DFT results

SrGe5 (#74)
functional: r2SCAN
σ_abs/V for a small spherical nanoparticle in water at λ = 400–700 nm: 9.1 μm²/μm³
σ_abs/V for a small spherical nanoparticle in water at λ = 700–1350 nm: 3.1 μm²/μm³

ScRhZn2 (I4/mmm)
functional: r2SCAN
electronic DOS at the Fermi energy: 0.30 per eV per atom

PaFr2Te3 (#12)
functional: r2SCAN+rVV10
maximum spin moment within an atomic sphere: 1.08 μ_B

Sc6Sb2P (#189)
functional: OFR2
formation energy per atom: -0.93 eV/atom

Au3Cu2La2 (#12), at 2 GPa
functional: r2SCAN
longest Cu–neighbour distance in the first coordination sphere: 3.462 angstrom
relative change in volume ΔV/V_0: -2.072 %

IrSnSrO6 (#163)
functional: r2SCAN
Ir–O nearest-neighbor distance: 1.93 angstrom
Sn–O nearest-neighbor distance: 2.07 angstrom
Sr–O nearest-neighbor distance: 2.54 angstrom

ZnCu2RuY4 (#166)
functional: r2SCAN
ρλ along the worst axis: 14.0 ×10⁻¹⁶ Ω m²

lead metastannate (#167)
functional: LDA
computed band gap E_g: 1.63 eV
experiment: PbSnO3 (Fd-3m): band gap = 2.8 eV (powder, UV-vis diffuse reflectance)

Cu2Pd8V (#12)
functional: r2SCAN + SOC
magnetocrystalline anisotropy coefficient: 0.12 MJ/m³
spin part of the magnetisation: 0.07 T

Ti4TaC5 (#87)
functional: PBEsol
lowest zone-center optical phonon frequency (negative if imaginary): 212.4 cm⁻¹

C12H36AgBiI12N4 (P-1), (-111) surface, ending in H (out of C2NH) over half a plane of C2H6I2, H, H, HI, C2N (out of C2NH) and C, from the bulk band edges
functional: r2SCAN+rVV10
surface IP: 5.32 eV

Mo4NbTi (#216)
functional: r2SCAN
lowest zone-center optical phonon frequency (negative if imaginary): 155.1 cm⁻¹

MoZrGe (#62)
functional: PBEsol
formation energy per atom: -0.66 eV/atom

cubic bismuth germanate (100) grown on cubic lead telluride (100)
functional: r2SCAN+rVV10 with HSE06 band edges
valence band lineup (Bi4Ge3O12 measured from PbTe): -2.39 eV
conduction band lineup (Bi4Ge3O12 measured from PbTe): 1.80 eV

GaAl2Zn6V3 (#12), -2.25% biaxial strain in the (001) plane
functional: r2SCAN
remark: without LO-TO splitting
highest-frequency Γ mode without LO–TO splitting: 391 cm⁻¹

MoZrS2Te2 (#156)
functional: SCAN
computed band gap E_g: 0.00 eV